Simulation summary

Calculations on dihydrogen monoxide (H2O) (I41md) with r2SCAN+rVV10 yield a volume of 9.8 Å³ per atom. In the lab, H2O (R-3) shows a volume of 8.45 Å³/atom (diffraction).
With r2SCAN+rVV10, we obtain for CuHg2Br5 (Cm) a volume of 28.6 Å³ per atom.
Calculations on LiNdO2 (Pmmn) with r2SCAN yield a volume of 12.5 Å³ per atom.
Calculations on MnFeIr2 (I4/mmm) with r2SCAN yield a volume of 13.6 Å³ per atom.
Calculations on D022 niobium trialuminide with PBEsol yield a volume of 15.7 Å³ per atom.
With rigid-ion Morse (force field), we obtain for BaSrZr2O6 (Amm2) (-1% biaxial strain in the (001) plane) (remark: doubtful) a volume of 14.4 Å³ per atom.
With r2SCAN, we obtain for TbPdAu6 (Fm-3m) a volume of 18.4 Å³ per atom.
With PBE, we obtain for stannite-type copper cobalt germanium sulfide a volume of 18.4 Å³ per atom. As measured, Cu2CoGeS4 (I-42m) has a volume of 18.35 Å³/atom (diffraction).
With r2SCAN, we obtain for FeCo2Ga5 (P42/m) a volume of 14.9 Å³ per atom.
With HSE06, we obtain for tetragonal PbTiO3 (P4mm) a volume of 13.6 Å³ per atom. Experiment gives it a volume of 12.66 Å³/atom (90 K, diffraction).
With r2SCAN+rVV10, we obtain for rubidium cadmium tribromide (RbCdBr3) (Pnma) a volume of 30.8 Å³ per atom.
Calculations on zincblende aluminium antimonide with PBEsol yield a volume of 29.2 Å³ per atom. As measured, it has a volume of 28.86 Å³/atom (diffraction).
With PET-MAD-S 1.6 (machine-learned potential), we obtain for LuCu2Si2 (I4/mmm) a volume of 15.0 Å³ per atom.
With SevenNet-0 (machine-learned potential), we obtain for Pb2HfTiO6 (R3m) a volume of 13.7 Å³ per atom.
With CHGNet 0.3.0 (machine-learned potential), we obtain for GaAlN2 (P3m1) (-0.8% biaxial strain in the (11-20) plane) a volume of 11.1 Å³ per atom.
With Stillinger-Weber (force field), we obtain for Cd2SSe (P-4m2) (+1% uniaxial strain along [001]) a volume of 26.3 Å³ per atom.
With r2SCAN, we obtain for Ni2VS4 (C2/m) a volume of 15.4 Å³ per atom.
Calculations on WNb2CN2 (P-6m2) with r2SCAN yield a volume of 10.8 Å³ per atom.
With PBEsol, we obtain for B20 nickel monosilicide a volume of 11.1 Å³ per atom. In experiments on NiSi (Pnma), the volume is 12.15 Å³/atom (diffraction).
With revPBE, we obtain for zincblende zinc telluride (+0.8% biaxial strain in the (001) plane) a volume of 30.7 Å³ per atom. In experiments on unstrained ZnTe (F-43m), the volume is 28.22 Å³/atom (diffraction).
With r2SCAN, we obtain for TiBH (P63/mmc) a volume of 7.8 Å³ per atom.
With PET-OMAD-S (machine-learned potential), we obtain for delafossite CuInO2 (R-3m) (at 6 GPa) a volume of 13.1 Å³ per atom. Measurements on CuInO2 (R-3m) at ambient pressure find a volume of 13.60 Å³/atom (diffraction).
With r2SCAN, we obtain for Hf3Sn (Pm-3n) a volume of 21.6 Å³ per atom.
With r2SCAN, we obtain for KLiCd2Bi2 (Amm2) a volume of 31.0 Å³ per atom.